According to r2SCAN+rVV10, C18H15BrF3NO (P1) has an average electron effective mass of 2.50 m₀.

According to HSE, the (001) surface plane of orthorhombic Pt5RhTa6 (No. 71) (d_slab = 11.8 Å) has a calculated energy band gap of 0.00 eV.

According to r²SCAN, tetragonal Be4KP3 (No. 123) has an EFG tensor eigenvalue V_zz for K of -1.11 ×10²¹ V/m², an EFG asymmetry (K) of 0.00, a magnitude of C_Q(K) of 1.62 MHz, a position of the highest-frequency peak in the potassium NQR spectrum of 0.810 MHz, an EFG tensor eigenvalue V_zz for Be of -0.46 ×10²¹ V/m² and an EFG asymmetry (Be) of 0.56.

According to r2SCAN+U, triclinic Bi2MnO8Pd3 (No. 2) has a resistivity × MFP, worst axis of 306 ×10⁻¹⁶ Ω m² and a charge-current spin polarization P_j of 8 %.

According to HSE06 + spin-orbit coupling, hole carriers in monoclinic AsMgPSi (No. 9) has a thermopower at 900 K for a doping level of 1e+18 cm⁻³ of 711 uV/K, a thermopower at 900 K for a doping level of 1e+19 cm⁻³ of 514 uV/K, a thermopower at 900 K for a doping level of 1e+20 cm⁻³ of 327 uV/K and a thermopower at 900 K for a doping level of 1e+21 cm⁻³ of 163 uV/K.

At the HSE level, trigonal CrLaO6Te (No. 163) shows a maximum on-site magnetic moment of 2.45 μ_B, a spontaneous magnetization of 0.00 T and an energy gain of the FM state over the most stable alternative spin configuration of -4 meV per magnetic atom.

At the r2SCAN+U level, monoclinic Cu2F2Na2O7P2 (No. 15) shows a distance between the nearest phosphorus and oxygen atoms of 1.49 Å, a distance between the nearest copper and fluorine atoms of 1.88 Å and a distance between the nearest sodium and fluorine atoms of 2.25 Å.

At the r2SCAN with HSE06 band edges level, Eu substituting for La in monoclinic LaO4Sb (No. 14) (under the most favorable growth conditions for the defect) shows an E_f(q = +1, E_F = E_VBM) of -0.58 eV, an E_f(q = 0, E_F = E_VBM) of 0.28 eV, an E_f(q = -1, E_F = E_VBM) of 3.80 eV and an E_f(q = -2, E_F = E_VBM) of 8.96 eV.

According to r2SCAN+SOC, tetragonal CuO4S (No. 82) (cell parameters taken from AgSO4) has a maximum atom-resolved spin moment of 0.701 μ_B and a maximum magnitude of the site-projected orbital moment of 0.094 μ_B. Experimentally, unstrained CuO4S (Pnma) has an ordered moment of 0.83 μB (for Cu, 4.2 K).

According to r²SCAN, β-Mg2O7P2 has an average QTAIM atomic volume of Mg of 4.9 Å^3, an average QTAIM atomic volume of P of 2.6 Å^3 and an average QTAIM atomic volume of O of 14.6 Å^3.

At the r²SCAN level, a neutral S vacancy in rhombohedral ordered Sr0.5Ca0.5S0.5Se0.5 (No. 160) (28-atom cell, μ_i = μ_i(pure element)) shows a defect formation energy of 5.40 eV.

According to r²SCAN, hexagonal Al3CuSn2Y3 (No. 189) has an E_form of -0.62 eV atom⁻¹.

At the r²SCAN level, hexagonal CNbScSn (No. 187) shows a N(E_F) with SOC of 0.46 per eV per atom.

At the r2SCAN+rVV10 level, triclinic BF6NO (No. 1) shows a shear modulus of 12 GPa and a Young's modulus E of 31 GPa.

At the r2SCAN+rVV10 level, triclinic C4H4ClCuN2S (No. 2) shows a single-crystal elastic constant C44 of 17.7 GPa, a single-crystal elastic constant C55 of 8.2 GPa, a single-crystal elastic constant C66 of 8.8 GPa, a single-crystal elastic constant C14 of -2.7 GPa, a single-crystal elastic constant C15 of -1.9 GPa and a single-crystal elastic constant C16 of 1.0 GPa.

At the HSE level, rhombohedral AlB2BiO6 (No. 148) (carriers: electrons) shows a minimum eigenvalue of the non-SOC HSE06 electron effective mass tensor of 1.74 m₀, a largest principal electron effective mass (HSE06, no spin-orbit coupling) of 2.26 m₀, an assured conduction-band density of states effective mass at the HSE06 level without spin–orbit interaction of 6.32 m₀, a N_v*K* (electrons, HSE06 w/o SOC) of 7.6, an assured N_v*K* for electrons (HSE06 w/o SOC) of 7.6 and a minimum vertical CB1–CB2 splitting near the conduction band edge (HSE06, no SOC) of 0.16 eV.

At the r2SCAN+D4 level, α-GeSe (No. 62) shows an atomic volume of 23.9 Å³ per atom. As measured, it has a volume of 22.57 Å³/atom (diffraction).

At the GGA-PBEsol level, tetragonal Al4CuNi5 (No. 123) shows an electronic DOS in a window of about ±0.2 eV centered on the Fermi energy of 0.462 states/eV per atom.

At the r2SCAN+rVV10 with HSE06 band edges level, BaZrO3(110) [Pm-3m] with a MgAl2O4(110) [Fd-3m] overlayer, fit 2 shows a valence band offset E_v(MgAl2O4) − E_v(BaZrO3) of -0.739 eV and a conduction band offset E_c(MgAl2O4) − E_c(BaZrO3) of 1.85 eV.

According to r²SCAN, monoclinic CeLaN4Pr2 (No. 10) has a distance between the nearest cerium and nitrogen atoms of 2.52 Å, a distance between the nearest praseodymium and nitrogen atoms of 2.59 Å and a distance between the nearest lanthanum and nitrogen atoms of 2.60 Å.

At the r²SCAN level, orthorhombic Mn2Ni3Pt3 (No. 47) shows a single-crystal elastic constant C44 of 134 GPa, a single-crystal elastic constant C55 of 128 GPa and a single-crystal elastic constant C66 of 132 GPa.

At the HSE06+D3 level, rhombohedral C5N4 (No. 161) (external pressure of 1.5 GPa) (remark: without LO-TO splitting) shows a maximum zone-center phonon frequency (no LO-TO splitting) of 2458 1/cm.

According to HSE, Li2MnSiO4(O2) (P21/m) has a calculated E_g^dir of 2.67 eV.

At the HSE06 + spin-orbit coupling level, hole carriers in CuAu-I-type GaSb0.5As0.5 shows a maximum S²σ/τ at 300 K for abs(S) ≥ 100 μV/K of 4.2 ×10¹⁰ W/(m K² s), a maximum S²σ/τ at 600 K for abs(S) ≥ 100 μV/K of 16 ×10¹⁰ W/(m K² s) and a maximum S²σ/τ at 900 K for abs(S) ≥ 100 μV/K of 35 ×10¹⁰ W/(m K² s).